crystal & space group & system & method & result & expt. \\
\hline
tin(II) chloride & Fm$\bar{3}$m, #225 & - & r2SCAN+rVV10 & crystallographic density D$_{x}$ 3.89 g/cc; energy relative to competing phases 72 meV per atom; cohesive energy of the solid 3.18 eV per atom & SnCl2 (Pnma): density = 3.95 g/cm³ (given as specific gravity), cohesive energy = 3.13 eV per atom (heats of formation) \\
HgK$_{2}$Se$_{2}$ & Ibam, #72 & - & r2SCAN & E$_{form}$ -0.99 eV per atom & - \\
Fe3Br5F2 & P2/m & - & r2SCAN+U+rVV10 & crystallographic density D$_{x}$ 4.27 g/cc; energy relative to competing phases 35 meV per atom & - \\
BiIn$_{2}$SbTe$_{6}$ & Cm, #8 & two-dimensional structure, 2 layers thick & PET-OMat-S+D3(BJ) (machine-learned potential) & cleaving energy 0.44 J m⁻² & - \\
Nb6Rh & Cmmm & - & PBE & magnetic moment 0.00 μB/atom & - \\
AgMgSn & F$\bar{4}$3m, #216 & - & PBE & magnetic moment 0.00 μB/atom & - \\
magnesium tungsten oxide & C2/m, #12 & - & r2SCAN+rVV10 & crystallographic density D$_{x}$ 6.02 g/cc; energy relative to competing phases 43 meV per atom; cohesive energy of the solid 6.25 eV per atom & MgWO4 (P2/c): density = 6.89 g/cm³ \\
As$_{3}$B$_{4}$N & P$\bar{4}$3m, #215 & - & PBE & average volume per atom 11.7 Å^3/atom & - \\
GaAl3N4 & P-4m2 & +3% uniaxial strain along [001] & PBE+D3(BJ) & average volume per atom 10.8 Å^3/atom & - \\
GaP$_{2}$Y & P$\bar{4}$m2, #115 & lattice parameters set to InGaP$_{2}$ values & HSE06@PBE & computed smallest direct gap 1.303 eV & - \\
double perovskite strontium yttrium tantalate & - & - & r2SCAN & crystallographic density D$_{x}$ 6.38 g/cc; energy relative to competing phases -45 meV per atom; cohesive energy of the solid 6.74 eV per atom & - \\
BaCaHf2O6 & P42mc & - & PBEsol & computed bandgap energy 3.85 eV & - \\
Co$_{2}$Ni$_{2}$P & P4/nmm, #129 & double counting: fixed, kelvin: 600 & PBEsol+DMFT at 600 K with a fixed double counting & relative DMFT spectral weight of the magnetic ions at the poorer gap edge (taken as 0 for no gap or a gap set by a wide band) 0.0 % & - \\
BeHg$_{3}$S$_{4}$ & P$\bar{4}$3m, #215 & - & PBE & computed bandgap energy 0.48 eV & - \\
B$_{6}$CrFeSc & Pmma, #51 & - & PBE & crystallographic density D$_{x}$ 4.85 g/cc; energy relative to competing phases 11 meV per atom; cohesive energy of the solid 6.21 eV per atom; Fermi-level density of states 0.39 per eV per atom & - \\
gadolinium(III) hydride & P6$_{3}$/mmc, #194 & - & r2SCAN & computed bandgap energy 0.00 eV & GdH3 (P-3c1): optical gap = 2.55 eV (at an unstated temperature, by optical transmission, on a film) \\
AsGaIn$_{2}$P$_{2}$ & Imm2, #44 & (010) slab, slab thickness = 8.3 Å & PBEsol+D3 & computed bandgap energy 0.92 eV & - \\
SrFe$_{2}$O$_{4}$·H$_{2}$O & Cm, #8 & - & r2SCAN+rVV10 & magnetic moment 0.00 μB/atom & - \\
CuHLa & P4/mmm, #123 & - & r2SCAN & crystallographic density D$_{x}$ 6.78 g/cc; cohesive energy of the solid 3.66 eV per atom; Fermi-level density of states 0.474 per eV per atom & - \\
mercury(II) fluoride & Fm$\bar{3}$m, #225 & - & PBE & crystallographic density D$_{x}$ 8.81 g/cc; cohesive energy of the solid 2.22 eV per atom & cohesive energy = 2.25 eV per atom (heats of formation) \\
Fe4Co3Pt & P4/mmm & - & PET-OMat-S (machine-learned potential) & G$_{VRH}$ 56.99 GPa; Young's modulus (Voigt–Reuss–Hill average) 154.4 GPa; elastic constant C$_{11}$ 270.5 GPa; elastic constant C$_{12}$ 84.72 GPa; elastic constant C$_{13}$ 168.7 GPa; elastic constant C$_{33}$ 208.2 GPa & - \\
elpasolite Cl$_{6}$Cs$_{2}$LuNa & - & without spin polarization & r2SCAN+rVV10 & E$_{form}$ -2.52 eV per atom & Cl6Cs2LuNa (ideal cryolite (elpasolite), cubic, Fm-3m): formation enthalpy = -2390 kJ/mol, or -2.48 eV/atom (single crystal, 298 K, solution calorimetry with thermochemical cycle) \\
fluorite-type Ga$_{2}$Pt & - & - & r2SCAN & electron-phonon coupling parameter 0.684; mean free path of electrons at 300 K 8.040 nm & - \\
In$_{3}$Th & I4/mmm, #139 & - & r2SCAN & crystallographic density D$_{x}$ 8.92 g/cc; cohesive energy of the solid 3.63 eV per atom; Fermi-level density of states 0.44 per eV per atom & In3Th (L12, Pm-3m): density = 9.25 g/cm³ (298 K, X-ray powder diffraction) \\
CNa$_{4}$O$_{4}$ & P$\bar{1}$, #2 & - & r2SCAN & average volume per atom 11.2 Å^3/atom & - \\
La6PtBr10 & P-1 & - & r2SCAN+rVV10 & crystallographic density D$_{x}$ 5.41 g/cc; energy relative to competing phases 19 meV per atom; cohesive energy of the solid 4.71 eV per atom & - \\
CuZn2GaS4 & I-42m & - & r2SCAN & crystallographic density D$_{x}$ 4.27 g/cc; energy relative to competing phases 3 meV per atom & - \\
distrontium nitride & R$\bar{3}$m, #166 & - & PBE & average DOS within approximately ±0.2 eV of the Fermi level 0.321 states/eV per atom; average Fermi velocity 4.655 10⁵ m/s & - \\
Ca$_{3}$O$_{4}$Pd & Immm, #71 & - & r2SCAN+rVV10 & crystallographic density D$_{x}$ 4.60 g/cc; energy relative to competing phases 49 meV per atom; cohesive energy of the solid 5.41 eV per atom & - \\
double perovskite BiCl$_{6}$Cs$_{2}$Cu & - & gap: HSE06, wavelength: 589, thickness: 500 & r2SCAN+rVV10 with independent particles and HSE06's gap, at long wavelengths & zero-frequency IPA refractive index n(0) 2.12; static birefringence Δn (IPA) 0.000 & - \\
CaF2-type nickel disilicide & - & 6 GPa & GFN1-xTB (tight binding) & lowest q = 0 optical phonon frequency ν$_{opt}$ (minus sign if imaginary) 205.2 cm^-1 & - \\
Br$_{6}$PoRb$_{2}$ & P4$_{2}$/m, #84 & - & r2SCAN+rVV10 & energy relative to competing phases 54 meV per atom & - \\